Calculations on Rh5Cu [Cm] with DFT (r2SCAN) yield a mean atomic volume of 14 A^3/atom.

Calculations on Ge<sub>3</sub>Si<sub>4</sub>C<sub>3</sub> [R3m, No. 160] with DFT (PBEsol) yield a mean atomic volume of 14 A^3/atom.

Calculations on Hf4GaAsN2 [P-6m2] with PET-OMAD-S (machine-learned potential) yield a mean atomic volume of 15 A^3/atom.

Experiment gives Gd2Ge2O7 (P1) a volume of 13.02 Å³/atom (diffraction). Calculations on gadolinium digermanate [P1, No. 1] with DFT (r2SCAN) yield a mean atomic volume of 13 A^3/atom.